{"formula": "Pd8In2Se", "sg": "P4/mmm", "xc": "r²SCAN", "plasma frequency along the a axis [eV]": 3.0, "Drude plasma energy ħω_p in the c direction [eV]": 2.8}
{"formula": "LiIrBi2O6", "sg": "R3", "xc": "r²SCAN", "density of states N(E) averaged over approximately EF ± 0.4 eV [states/eV per atom]": 0.444}
{"formula": "La3Sc", "sg": "C2/m", "xc": "r²SCAN", "E_coh per atom [eV atom⁻¹]": 3.91, "theoretical density [g/cm³]": 5.70}
{"formula": "Y2Zn", "sg": "Pnma", "xc": "r²SCAN", "elastic stiffness constant C44 [GPa]": 38.0, "elastic stiffness constant C55 [GPa]": 32.6, "elastic stiffness constant C66 [GPa]": 45.6}
{"formula": "orthorhombic SrSn (001)/monoclinic As2Te3 (100) contact", "xc": "r²SCAN+rVV10 with HSE06 band edges", "remark": "this method failed a lab check: a barrier's change between two metals on one substrate", "ΦBn [eV]": 0.08, "ΦBp [eV]": 0.58}
{"formula": "MgPt6B3", "sg": "Cm", "xc": "r²SCAN", "average Mg Bader charge [e]": 1.67, "average Pt Bader charge [e]": -0.52, "average B Bader charge [e]": 0.48}
{"formula": "Ba3NbO6", "sg": "P1", "xc": "HSE06, on the structure from r²SCAN+rVV10, of the electrons alone, at long wavelengths", "linear birefringence": 0.306, "optical index n": 2.054}
{"formula": "MgC2", "sg": "P42/mnm", "case": "Co substituting for Mg, 1 in 16", "xc": "mBEEF", "net spin magnetic moment per cell [Bohr magnetons]": 0.999, "largest local magnetic moment (spin contribution) [Bohr magnetons]": 1.066}
{"formula": "ScGa4Al3N8", "sg": "Cm", "case": "neutral V(Al) (site 1 of 3), 32-atom cell", "xc": "HSE06", "remark": "doubtful: the cell, or its vacuum, may be too small for this result", "calculated maximum gap around the Fermi energy [eV]": 2.177, "calculated HOMO-LUMO energy gap ΔEHL [eV]": 2.177, "net spin magnetic moment per cell [Bohr magnetons]": 1, "largest local magnetic moment (spin contribution) [Bohr magnetons]": 0.326}
{"formula": "Na3BP2", "sg": "P21/c", "case": "Si(P), site 4e at 0.0 0.72 0.36", "xc": "r²SCAN with HSE06 band edges", "trap level Et − Ev (-/0) [eV]": 1.28, "trap depth Ec − Et (-/0) [eV]": 1.33}
{"formula": "Ga2SnTe", "sg": "I-42d", "case": "electron transport", "xc": "HSE06 + SOC", "Seebeck coefficient (1e+18 cm⁻³ doping, 900 K) [μV/K]": -398, "Seebeck coefficient (1e+19 cm⁻³ doping, 900 K) [μV/K]": -299, "Seebeck coefficient (1e+20 cm⁻³ doping, 900 K) [μV/K]": -188}
{"formula": "TeO3", "sg": "C2/m", "case": "at 300 K", "xc": "r²SCAN+rVV10", "κL ∥ a (within one 100 nm grain) [W m⁻¹ K⁻¹]": 23, "κL ∥ b (within one 100 nm grain) [W m⁻¹ K⁻¹]": 22, "single-grain lattice thermal conductivity κl (c axis, 100 nm grain) [W m⁻¹ K⁻¹]": 4.4}
{"formula": "tetragonal zircon BiVO4", "case": "+0.75% biaxial strain in the (001) plane", "xc": "HSE06", "min. optical phonon freq. at Γ (imag. as negative) [cm^-1]": 34.58}
{"formula": "K3NdDy2O6", "sg": "C2/m", "xc": "r²SCAN shifted to the HSE06 gap", "refractive index along c* at a wavelength of 589 nm": 1.79, "na(589 nm)": 1.87, "b-axis refractive index at 589 nm": 1.88}
{"formula": "CsMnAs", "sg": "P4/nmm", "xc": "r²SCAN+rVV10", "specific isochoric heat capacity cv at T = 298 K [J/(g K)]": 0.275}
{"formula": "YFe3Al2", "sg": "P6/mmm", "case": "double counting: fixed, bands: r2scan, kelvin: 600", "xc": "r²SCAN+DMFT at 600 K with a fixed double counting", "magnetic-ion character at the poorer band edge in DMFT, set to 0 if gapless or if a wide band determines the gap [%]": 0.00}
{"formula": "Rh2HfAl", "sg": "I4/mmm", "xc": "r²SCAN", "principal EFG component Vzz at the Rh site [×10²¹ V/m²]": 0.81, "EFG asymmetry parameter η at the Rh site": 0.00, "principal EFG component Vzz at the Hf site [×10²¹ V/m²]": -1.07, "EFG asymmetry parameter η at the Hf site": 0.00, "magnitude of CQ(Hf) [MHz]": 87.5, "max. NQR freq. (Hf) [MHz]": 18.7}
{"formula": "BaVOF4", "sg": "Pca21", "xc": "r²SCAN+U", "calculated minimum vertical gap between the valence and conduction bands [eV]": 1.42}
{"formula": "Cs2Hg2Br2ICl3", "sg": "Pm", "xc": "r²SCAN", "highest zone-center phonon frequency of the computed cell [cm^-1]": 244.6}
{"formula": "CsTl2AcI6", "sg": "R3", "xc": "r²SCAN+rVV10", "mean atoms-in-molecules (AIM) basin volume for Cs [Å^3]": 41.1, "mean atoms-in-molecules (AIM) basin volume for Tl [Å^3]": 34.1, "mean atoms-in-molecules (AIM) basin volume for Ac [Å^3]": 27.6, "mean atoms-in-molecules (AIM) basin volume for I [Å^3]": 56.6}
{"formula": "Zn2GeF6", "sg": "P-31m", "case": "electron transport", "xc": "r²SCAN + SOC", "Seebeck coefficient (1e+18 cm⁻³ doping, 600 K) [μV/K]": -530, "Seebeck coefficient (1e+19 cm⁻³ doping, 600 K) [μV/K]": -333, "Seebeck coefficient (1e+20 cm⁻³ doping, 600 K) [μV/K]": -152, "Seebeck coefficient (1e+21 cm⁻³ doping, 600 K) [μV/K]": -49}
{"formula": "Hf4NiIr", "sg": "I422", "xc": "r²SCAN", "number of electrons in occupied 5d states per Hf atom": 3.0, "occupied Hf 5d band centre relative to EF [eV]": -1.95, "number of electrons in occupied 3d states per Ni atom": 8.8, "occupied Ni 3d band centre relative to EF [eV]": -2.34, "number of electrons in occupied 5d states per Ir atom": 7.9, "occupied Ir 5d band centre relative to EF [eV]": -3.67}
{"formula": "TaMoCoPt", "sg": "Pmmm", "xc": "HSE06", "calculated electronic band gap [eV]": 0.00}
{"formula": "AcMg3Sb3", "sg": "R-3", "xc": "r²SCAN+rVV10", "number of electrons in occupied 6d states per Ac atom": 2.0, "number of electrons in occupied 5f states per Ac atom": 0.4, "centre of gravity of the occupied Ac 5f states with respect to the top of the valence band [eV]": -2.24, "number of electrons in occupied 5s states per Sb atom": 1.7, "centre of gravity of the occupied Sb 5s states with respect to the top of the valence band [eV]": -8.69, "number of electrons in occupied 5p states per Sb atom": 4.5}
{"formula": "Sn(OH)N", "sg": "Cmc21", "case": "(010) surface", "xc": "r²SCAN+rVV10", "VBM depth below vacuum [eV]": 4.77}
{"formula": "SrInBi", "sg": "P3m1", "xc": "r²SCAN+rVV10", "ab-plane hole mass [mₑ]": 0.17, "c-axis hole mass mh,c [mₑ]": 0.36}
{"formula": "Rb3Sr2NpO6", "sg": "C2/m", "xc": "r²SCAN+U", "calculated minimum vertical gap between the valence and conduction bands [eV]": 1.85, "bandgap calculated with spin–orbit coupling (SOC) [eV]": 1.59}
{"formula": "Gd3CoAl3Ge2", "sg": "P-62m", "xc": "r²SCAN", "magnitude of CQ(Co) [MHz]": 45.1, "max. NQR freq. (Co) [MHz]": 9.66, "principal EFG component Vzz at the Al site [×10²¹ V/m²]": -2.47, "EFG asymmetry parameter η at the Al site": 0.08, "magnitude of CQ(Al) [MHz]": 8.76, "max. NQR freq. (Al) [MHz]": 2.63}
{"formula": "AcZn2PAs4", "sg": "I-42m", "xc": "HISS+SOC", "remark": "doubtful: the gap is so narrow that the bands may be crossed or inverted", "calculated electronic band gap [eV]": 0.11}
{"formula": "Y3Te4", "sg": "Pbam", "xc": "r²SCAN+rVV10", "ε2^inter(0.5 eV)": 1.7, "ε2^inter(0.75 eV)": 5.1, "ε2^inter(1 eV)": 4.9, "ε2^inter(1.25 eV)": 3.8, "ε2^inter(1.5 eV)": 2.9, "ε2^inter(2 eV)": 1.2}
{"formula": "Cd7MgS7Se", "sg": "R3m", "xc": "PBEsol", "formation energy from the elements [eV atom⁻¹]": -0.70}
{"formula": "MnSeO4", "sg": "Pnma", "xc": "r²SCAN+U", "average volume per atom [Å³ per atom]": 13.6, "experiment": "volume = 13.39 Å³/atom (diffraction)"}